With r²SCAN, we obtain for Mg6NAsBi2 (Fm-3m) a cell length a of 9.356 Å, a crystallographic density Dx of 5.294 g/cm3 and a nearest-neighbor distance averaged over all atoms of 2.404 Å. In experiments on ZrMo2 (Fd-3m), a = 7.548 Å (diffraction). Calculations on cubic Laves phase ZrMo2 with revTPSS yield a cell length a of 7.554 Å. As measured, BaHo2CuO5 (Pnma) has a = 12.182, b = 5.663, c = 7.134 Å (diffraction, on the paper's own axes). Calculations on Ho-211 (BaHo2CuO5) with r²SCAN0 yield a cell length a of 12.057 Å, a cell length b of 5.611 Å and a lattice parameter c of 7.067 Å. Calculations on the Eu-Ca-Pb compound EuCa2Pb4 (Immm) with GGA-PBEsol yield a cell length a of 4.514 Å, a cell length b of 4.677 Å, a lattice parameter c of 21.33 Å, a crystallographic density Dx of 7.825 g/cm3, a nearest-neighbor distance averaged over all atoms of 3.169 Å and a Pb–neighbour distance averaged over the 3 closest atoms of 3.067 Å. In the lab, SrRu2O6 (P-31m) shows a = 5.201, c = 5.23 Å (293 K, X-ray powder diffraction). Calculations on SrRu2O6 (strontium ruthenium oxide) (P-31m) with r²SCAN yield a cell length a of 5.258 Å, a lattice parameter c of 5.107 Å, a crystallographic density Dx of 5.239 g/cm3, a nearest-neighbor distance averaged over all atoms of 1.996 Å, a minimum distance from O to its nearest neighbors of 1.929 Å and a longest O–neighbour distance in the first coordination sphere of 1.929 Å. Calculations on the Ga_Al defect (site 3 of 3) in ordered In0.25Al0.75P (Cm) (1 in every 18 substituted) with r²SCAN yield a cell length a of 14.63 Å, a cell length b of 3.936 Å, a lattice parameter c of 6.819 Å, an average distance from the dopant site to its 4 nearest neighbors of 2.392 Å and a change in average atomic volume of -0.039 %. Calculations on Sc4AsTe4 (C2/m) with r²SCAN yield a cell length a of 13.59 Å, a cell length b of 4.058 Å, a lattice parameter c of 10.04 Å, a crystallographic density Dx of 5.314 g/cm3, a nearest-neighbor distance averaged over all atoms of 2.820 Å and a β angle of the conventional unit cell of 120.2 degrees. With r²SCAN, we obtain for the Sr-Ca-Pt-Al compound Sr2CaPt7Al2 (R-3m) a cell length a of 5.587 Å and a lattice parameter c of 25.20 Å. Calculations on FeCo2PtN (iron cobalt platinum nitride) (P4/mmm) (at a pressure of 12 GPa) with GGA-PBEsol yield a cell length a of 3.690 Å, a lattice parameter c of 3.761 Å, a crystallographic density Dx of 12.41 g/cm3, a nearest-neighbor distance averaged over all atoms of 2.005 Å, a minimum distance from Co to its nearest neighbors of 1.845 Å and a longest Co–neighbour distance in the first coordination sphere of 1.845 Å. With r²SCAN, we obtain for the S_Se defect in AgCuIn2Se4 (silver copper indium selenide) (I-42m) (1 in every 16 substituted) a cell length a of 5.934 Å, a lattice parameter c of 11.81 Å, an average distance from the dopant site to its 4 nearest neighbors of 2.463 Å and a change in average atomic volume of -0.886 %. Calculations on the La-In-Ga compound La3In2Ga2 (C2/m) with r²SCAN yield a cell length a of 12.11 Å, a cell length b of 4.240 Å, a lattice parameter c of 8.661 Å, a crystallographic density Dx of 6.453 g/cm3, a nearest-neighbor distance averaged over all atoms of 2.888 Å and a β angle of the conventional unit cell of 114.6 degrees. Experiment gives In3Se4 (R-3m) a = 3.964, c = 39.59 Å (layered rhombohedral). Calculations on In3Se4 (indium selenide) (R-3m) with rVV10 yield a cell length a of 4.100 Å and a lattice parameter c of 38.16 Å. With r²SCAN, we obtain for MgAgSb (magnesium silver antimonide) (F-43m) a cell length a of 6.505 Å, a crystallographic density Dx of 6.126 g/cm3, a nearest-neighbor distance averaged over all atoms of 2.817 Å and an Ag–neighbour distance averaged over the 8 closest atoms of 2.817 Å. Calculations on Ba4SbCl5 (Immm) with r²SCAN yield a cell length a of 4.929 Å, a cell length b of 8.791 Å, a lattice parameter c of 17.68 Å, a crystallographic density Dx of 3.677 g/cm3 and a nearest-neighbor distance averaged over all atoms of 3.181 Å. With r²SCAN, we obtain for MgRh2Si (magnesium rhodium silicide) (Fm-3m) a cell length a of 5.951 Å, a crystallographic density Dx of 8.138 g/cm3 and a nearest-neighbor distance averaged over all atoms of 2.577 Å. With HSE, we obtain for Sr3VN3 (strontium vanadium nitride) (Cmcm) a cell length a of 8.869 Å, a cell length b of 10.84 Å and a lattice parameter c of 5.399 Å. In the lab, Cr2(SO4)3 (R-3) shows a = 8.132, c = 21.943 Å (hexagonal). Calculations on Cr2(SO4)3 (chromic sulfate) (R-3) with GGA-PBEsol yield a cell length a of 8.131 Å and a lattice parameter c of 22.041 Å. Calculations on Rb2KAs (P63/mmc) with r²SCAN yield a cell length a of 5.885 Å and a lattice parameter c of 10.85 Å. Calculations on Mg4TiSnO8 (magnesium titanium tin oxide) (P-1) (-1.5% biaxial strain parallel to (001)) with r²SCAN yield a cell length a of 5.610 Å, a cell length b of 5.914 Å, a lattice parameter c of 6.054 Å, a crystallographic density Dx of 3.913 g/cm3, a nearest-neighbor distance averaged over all atoms of 1.943 Å and a minimum distance from O to its nearest neighbors of 1.932 Å. Calculations on the Pd-Au compound Pd2Au (I4/mmm) with r²SCAN yield a cell length a of 2.815 Å, a lattice parameter c of 11.93 Å, a crystallographic density Dx of 14.40 g/cm3 and a nearest-neighbor distance averaged over all atoms of 2.780 Å. Calculations on MoFe3Si2 (molybdenum iron silicide) (P4/mmm) with r²SCAN yield a cell length a of 2.714 Å, a lattice parameter c of 8.966 Å, a crystallographic density Dx of 8.038 g/cm3, a nearest-neighbor distance averaged over all atoms of 2.380 Å and a Mo–neighbour distance averaged over the 12 closest atoms of 2.651 Å. Calculations on Y2SnTe4 (Cm) (at 0.5 GPa) with HSE yield a cell length a of 15.78 Å, a cell length b of 4.370 Å, a lattice parameter c of 7.900 Å, a crystallographic density Dx of 5.541 g/cm3, a nearest-neighbor distance averaged over all atoms of 3.025 Å and a minimum distance from Y to its nearest neighbors of 3.015 Å.